{"formula": "CaCuPt", "sg": "Imma", "xc": "DFT (r2SCAN)", "Drude plasma energy ħΩ_p [eV]": 4.04, "RMS Fermi velocity [×10⁵ m/s]": 6.43, "resistivity–mean free path product (ρλ) [×10⁻¹⁶ Ω m²]": 20.1, "minimum unscreened plasma frequency [eV]": 3.78, "highest plasma frequency ωp in any direction [eV]": 4.25, "resistivity–mean free path product along the best axis [×10⁻¹⁶ Ω m²]": 18.9}
{"formula": "VP2O7", "sg": "P21", "case": "O 1s core level", "xc": "hybrid DFT (HSE06)", "EB referred to the valence-band maximum (VBM) [eV]": 528.24}
{"formula": "K8At5Br3", "sg": "R-3m", "case": "At vacancy, site 9d at 0.5 0 0.5, in the growth that favours it most", "xc": "r²SCAN+rVV10 with HSE06 band edges", "formation energy in the +1 charge state with the Fermi level at the valence band maximum [eV]": -2.85}
{"formula": "InOs2Pa2", "sg": "P4/mbm", "case": "189Os Mössbauer spectrum", "xc": "DFT (r2SCAN)", "δ(Os) relative to the ¹⁸⁹Ir source [mm/s]": -2.07}
{"formula": "C3Zr4", "sg": "C2/m", "xc": "DFT (r2SCAN)", "superconducting critical temperature Tc at μ* = 0.10 [K]": 0.28, "superconducting critical temperature Tc at μ* = 0.16 [K]": 0.00}
{"formula": "Np3O12Rb4Sr", "sg": "Im-3m", "xc": "r²SCAN+U", "average atomic basin volume of rubidium from Bader analysis [Å³]": 23.0, "average atomic basin volume of strontium from Bader analysis [Å³]": 16.4, "average atomic basin volume of neptunium from Bader analysis [Å³]": 14.1, "average atomic basin volume of oxygen from Bader analysis [Å³]": 15.0}
{"formula": "Na2SiO2(OH)2·4H2O", "sg": "P-1", "xc": "r²SCAN+rVV10 shifted to the HSE06 gap", "long-wavelength limit of the optical refractive index n∞": 1.46, "high-frequency dielectric constant ε∞": 2.12, "refractive index at a wavelength of 589 nm": 1.47, "birefringence in the long-wavelength limit": 0.008, "birefringence (λ = 589 nm)": 0.008, "Abbe number Vd": 76, "experimental value": "refractive index 1.456 (triclinic, at 589 nm, single listed value)"}
{"formula": "Al2As2Ga2O9", "sg": "Pbam", "case": "self-trapped hole", "xc": "DFT (r2SCAN)", "trapping energy E_trap [eV]": 0.68, "energy level above the valence band maximum [eV]": 1.82, "lattice distortion energy [eV]": 1.14, "hopping activation energy Ea [eV]": 0.24}
{"formula": "PtRu2", "sg": "I4/mmm", "xc": "r²SCAN-L", "remark": "doubtful: it includes the strain energy of another functional's geometry", "ΔEf [eV atom⁻¹]": 0.0}
{"formula": "La2Ni2Ru", "sg": "C2/c", "xc": "DFT (r2SCAN)", "unscreened Drude plasma frequency ħω_p [eV]": 2.44, "lowest of the three principal unscreened plasma energies [eV]": 2.07, "ħω of the lowest plasmon [eV]": 10.07, "solar-weighted absorptance of an optically thick sample [%]": 41, "fraction of daylight transmitted by a 10-nm-thick film [%]": 17, "width of the photon-energy range with hyperbolic dispersion [eV]": 0.00}
{"formula": "HgS4Y2", "sg": "Fd-3m", "xc": "r²SCAN+rVV10", "EFG Vzz (Y) [×10²¹ V/m²]": -0.111, "ηQ(Y)": 0.00, "EFG Vzz (Hg) [×10²¹ V/m²]": 0.00, "EFG Vzz (S) [×10²¹ V/m²]": 8.34, "ηQ(S)": 0.00, "magnitude of e²qQ/h at the S site [MHz]": 14.0}
{"formula": "m-GaTe", "case": "geometry from r2SCAN plus rVV10 nonlocal correlation", "xc": "hybrid DFT (HSE06)", "calculated band gap [eV]": 1.7, "experimental value": "band gap 1.8 eV (0 K)"}
{"formula": "Ga3Mg2Ni", "sg": "Pmm2", "case": "at the lattice parameters of Mg2PdGa3", "xc": "rMS-RPBEl", "N(E) within ~0.2 eV of EF [states/eV per atom]": 0.365}
{"formula": "CoGeU", "sg": "Pnma", "xc": "DFT (r2SCAN)", "ΔEf [eV atom⁻¹]": -0.4}
{"formula": "AgMg4O12V3", "sg": "I-42d", "xc": "DFT (r2SCAN)", "compression modulus [GPa]": 122}
{"formula": "Co2Y2Zr", "sg": "P4/mbm", "xc": "r²SCAN+SOC", "magneto-crystalline anisotropy energy density K_MCA [MJ/m³]": 0.23, "magnetic anisotropy energy (MAE) [meV per magnetic atom]": 0.074}
{"formula": "VMo", "sg": "Imma", "xc": "DFT (r2SCAN)", "calculated band gap [eV]": 0.0}
{"formula": "Mn2Mo3", "sg": "P4/mmm", "xc": "DFT (PBEsol)", "N(E) within ~0.2 eV of EF [states/eV per atom]": 1.293, "spin polarisation of the electronic states near the Fermi level [%]": 41.75, "maximum site-projected spin moment [Bohr magnetons]": 1.033}
{"formula": "ThCr2Si2-type As2BaCo2", "case": "double counting: fixed, bands: r2scan, kelvin: 600", "xc": "r²SCAN+DMFT at 600 K with a fixed double counting", "proportion of states on the magnetic ions at the poorer edge of the DMFT band gap, defined as 0 if the gap is absent or set by a broad band [%]": 0.00}
{"formula": "monoclinic CuO", "sg": "C2/c", "xc": "HSE06+D3", "ΔEf [eV atom⁻¹]": -0.6, "experimental value": "formation enthalpy -37.1 kcal/mol (298 K)"}
{"formula": "ordered Mg0.4Cd0.6S", "sg": "Imm2", "case": "+2% biaxial strain in (100), no Poisson relaxation", "xc": "DFT (PBEsol)", "remark": "without LO-TO splitting", "maximum zone-center phonon frequency (no LO-TO splitting) [cm⁻¹]": 328}
{"formula": "EuF6V", "sg": "R-3", "xc": "r²SCAN+U", "average volume per atom [A^3/atom]": 15}
{"formula": "a-Li–O–Ge (20 at.% Li, 56.7 at.% O and 23.3 at.% Ge)", "xc": "r²SCAN+rVV10", "remark": "a learned potential made the glass", "harmonic specific heat at 100 K [J/(g K)]": 0.254, "harmonic specific heat at 150 K [J/(g K)]": 0.392, "harmonic specific heat at 200 K [J/(g K)]": 0.501, "harmonic specific heat at 250 K [J/(g K)]": 0.586, "harmonic specific heat at 300 K [J/(g K)]": 0.650, "harmonic specific heat at 400 K [J/(g K)]": 0.737}
{"formula": "ClOYb", "sg": "R-3m", "xc": "r²SCAN+rVV10", "ΔEf [eV atom⁻¹]": -3.1, "experimental value": "formation enthalpy -962.1 kJ/mol (powder, average of published experimental values)"}
{"formula": "Mo-terminated A15-structured Mo3Si (001)–Ag (111) interface", "xc": "r²SCAN+rVV10", "separation work [J/m^2]": 2.26, "work of adhesion Wad (at most 2γ_metal) [J/m^2]": 2.26, "contact angle [°]": 35, "interface spacing [Å]": 2.01}
{"formula": "alpha-Hf(HPO4)2·H2O", "xc": "r²SCAN+rVV10", "average vibrational frequency of the hafnium atoms [cm⁻¹]": 156, "average vibrational frequency of the hydrogen atoms [cm⁻¹]": 1646, "average vibrational frequency of the phosphorus atoms [cm⁻¹]": 654, "average vibrational frequency of the oxygen atoms [cm⁻¹]": 498}
{"formula": "Mg2O5W", "sg": "Cmcm", "case": "temperature: 300, carriers: holes, doping: 19", "xc": "DFT (r2SCAN)", "longitudinal (P-wave) modulus fed into AMSET [GPa]": 217}
{"formula": "Y2Ni2Ga", "sg": "Immm", "xc": "DFT (r2SCAN)", "√⟨u_a²⟩ of Ga at 298 K [Å]": 0.079, "u_rms(Ga) along b at 298 K [Å]": 0.082, "root mean square atomic displacement (Ga, ∥ c, 298 K) [Å]": 0.102}
{"formula": "CdGeO4SnZn", "sg": "Pm", "case": "shear strain of +4.5% between the [010] and [001] directions", "xc": "DFT (r2SCAN)", "calculated minimum vertical band gap [eV]": 1.382}
{"formula": "Ca3Ge3Zn2", "sg": "Cmcm", "xc": "DFT (r2SCAN)", "ε′(633 nm)": 16, "optical dielectric constant (imaginary part, 633 nm)": 27}
{"formula": "LaO6PdSb", "sg": "P-31c", "xc": "r²SCAN shifted to the HSE06 gap", "ordinary refractive index at 589 nm": 2.29, "RI at 589 nm (along c)": 2.15}
{"formula": "Ba2N2O11Ti6", "sg": "Cm", "xc": "DFT (r2SCAN)", "electron effective mass along the b axis [m₀]": 1.9, "me* (3° from [001]) [m₀]": 30}